Computed values

tetradymite-type Sb$_{2}$Te$_{2}$Se / r²SCAN+D4 / volume 31.3 Å3/atom; vs measured: volume = 30.32 Å³/atom (302 K, diffraction)
FeO2I (space group C2/m) / HSE06 hybrid DFT / calculated energy gap 0.00 eV
DyV$_{2}$O$_{6}$ (space group P$\bar{3}$1m) / TASK / electronic DOS in a window of about ±0.2 eV centered on the Fermi energy 0.648 states/eV per atom / near-E$_{F}$ spin polarization -100 % / max. atomic spin moment m$_{s}$ 4.827 μ_B
CsTiO$_{6}$Cl (space group P312), +1.2% equibiaxial strain in (0001) / B1WC / calculated smallest direct gap 2.822 eV
zinc-blende silicon carbide, silicon-site boron complexed with carbon-site oxygen / HSE06 hybrid DFT / E$_{b}$ ((B$_{\mathrm{Si}}$–O$_{\mathrm{C}}$)$^{1+}$ from B$_{\mathrm{Si}}^{1-}$ + O$_{\mathrm{C}}^{2+}$, positive = bound) 2.48 eV
ordered HfTe$_{0.5}$Se$_{1.5}$ (space group P$\bar{3}$m1) / r²SCAN+rVV10 / C$_{11}$ 114 GPa / C$_{12}$ 22.5 GPa / C$_{13}$ 7.9 GPa / C$_{33}$ 34.1 GPa / C$_{44}$ 10.6 GPa / C$_{14}$ 3.2 GPa
Ba$_{3}$Ga$_{2}$Al$_{3}$ (space group P6$_{3}$/mmc) / r2SCAN meta-GGA / percent change in lattice parameter a per 1% change in volume 0.32 / percentage lattice strain Δc/c at 1% volume dilatation 0.36
chalcopyrite BeSnAs$_{2}$ (space group I$\bar{4}$2d), conduction-band electrons / HSE06 + SOC / S (900 K, doping 1e+18 cm⁻³) -643 uV/K / S (900 K, doping 1e+19 cm⁻³) -448 uV/K / S (900 K, doping 1e+20 cm⁻³) -265 uV/K / S (900 K, doping 1e+21 cm⁻³) -137 uV/K
rubidium fluorosulfite (space group P2$_{1}$/m) / r²SCAN + SOC / valence-band spin splitting 0.00 meV / linear-in-k valence-band spin-splitting parameter 0.00 eV Å / energy separation of the spin-split conduction bands 0.00 meV / spin-splitting parameter α of the conduction band 0.00 eV Å
Ag2ZnGeS2Se2 (space group Fmm2, #42) / HSE06 hybrid DFT / calculated smallest direct gap 1.108 eV
CoCuMnSn (space group Fm$\bar{3}$m), disordered solid solution / r2SCAN meta-GGA / mixing enthalpy ΔH$_{mix}$ 1.8 meV/atom / interaction parameter of mixing Ω$_{mix}$ 0.014 eV per shared site / total spin moment per atom 1.30 μB/atom / ρ 8.68 g/cc / relative volume of mixing ΔV$_{mix}$/V$_{Vegard}$ 1.1 %
Hf$_{2}$TaPt$_{9}$ (space group P4/mmm), neutral platinum monovacancy (site 2 of 4), 24-atom simulation cell / r²SCAN+SOC / electronic DOS in a window of about ±0.4 eV centered on the Fermi energy 0.547 states/eV per atom
YBiO$_{4}$ (space group I4$_{1}$/a) / r²SCAN shifted to the HSE06 gap / calculated absorption onset relative to the band gap 0.07 eV / lowest photon energy with direct absorption coefficient α$_{dir}$ ≥ 10 μm⁻¹ 3.08 eV / 589 nm absorption coefficient due to k-conserving transitions 0.00 per μm / η$_{max}$ of an ideal 0.5 μm thick solar cell (direct transitions only) 11.2 %
PbFCl-type CeOBr / r²SCAN+rVV10 / N$_{v}$ at 300 K 6e+20 per cm³ / splitting between the top valence band and the next same-spin band 0.00 eV
NbCo$_{2}$Zn (space group P4/mmm) / r2SCAN meta-GGA / unscreened plasma energy of the conduction electrons 3.43 eV / energy of the lowest-lying plasmon 14.31 eV / solar absorptance α$_{s}$ (opaque) 44 % / luminous transmittance T$_{lum}$ for a 10 nm thin film 19 % / avg. Im ε$_{inter}$ for λ from 800 to 2500 nm 35
C$_{4}$H$_{17}$B$_{11}$ (space group P2$_{1}$/m) / r²SCAN+rVV10 / slope of E$_{g}$ versus pressure -125 meV/GPa / calculated ∂E$_{g}$/∂(ln V) 1.27 eV / calculated derivative of the smallest direct gap with respect to ln V 1.27 eV / inverse volume compressibility 10.2 GPa